{"formula": "trigonal Ag2In3", "sg": "#164", "xc": "DFT-PBEsol", "volumetric mass density [g/cc]": 8.358, "mean NN distance [Å]": 2.857, "length of lattice vector a [Å]": 4.671, "cell parameter along the c axis [Å]": 5.891, "mean bond length between the Ag site and its 11 nearest neighbours [Å]": 3.014}
{"formula": "rhombohedral LiScS2", "sg": "#166", "case": "at 4 GPa", "xc": "MS2", "average electron effective mass [m_e]": 0.49}
{"formula": "orthorhombic silver iodide", "sg": "#63", "xc": "DFT-r2SCAN", "volumetric mass density [g/cc]": 6.49, "E_hull (compound itself excluded from the hull) [meV atom⁻¹]": 36, "atomisation energy per atom [eV per atom]": 2.34, "experiment": "AgI (phase not stated): cohesive energy = 108.3 kcal/mol; AgI (β, wurtzite, P63mc): density = 5.67 g/cm³"}
{"formula": "Cs2TlAlF6", "sg": "Fm-3m", "xc": "DFT-r2SCAN", "volumetric mass density [g/cc]": 5.49, "E_hull (compound itself excluded from the hull) [meV atom⁻¹]": -18, "atomisation energy per atom [eV per atom]": 4.44}
{"formula": "orthorhombic CsCuZnF6", "sg": "#74", "xc": "DFT-PBE", "volumetric mass density [g/cc]": 4.37, "E_hull (compound itself excluded from the hull) [meV atom⁻¹]": -13, "atomisation energy per atom [eV per atom]": 3.44}
{"formula": "β-tellurium trioxide", "xc": "r²SCAN+rVV10", "splitting between the top two valence bands at the VBM [eV]": 0.13, "smallest splitting between the lowest and next conduction bands near the conduction band minimum [eV]": 4.98, "minimum energy spacing between the highest and second-highest valence bands near the band edge [eV]": 0.00, "energy of the lowest opposite-spin conduction state above the conduction band minimum [eV]": 0.00, "magnitude of the exchange splitting of the valence band edge [eV]": 0.00}
{"formula": "tetragonal Ni4GaGeAl2", "sg": "#123", "case": "1 + 1 superlattice", "xc": "DFT-PBE", "average volume per atom [Å³ per atom]": 12.3}
{"formula": "trigonal Ga6S7", "sg": "#156", "xc": "DFT-PBEsol", "E_form [eV per atom]": -0.65}
{"formula": "brucite-type H2CdO2", "case": "-2.4% biaxial strain in the (0001) plane", "xc": "DFT (LDA)", "remark": "doubtful", "hole effective mass mh* harmonically averaged over directions [m_e]": 1.023}
{"formula": "c-boron nitride", "xc": "GW (G₀W₀@LDA)", "calculated smallest direct gap [eV]": 10.96, "experiment": "BN (hexagonal (layered), P63/mmc): smallest direct gap = 6.42 eV (film, 300 K, photocurrent excitation spectroscopy)"}
{"formula": "hafnium indium carbide MAX phase", "xc": "linear response in PBEsol", "EPC constant λ": 0.16}
{"formula": "TiSnSSe3", "case": "sheet, +3% uniaxial strain along a shortest lattice vector", "xc": "DFT-PBEsol", "electron work function [eV]": 5.81}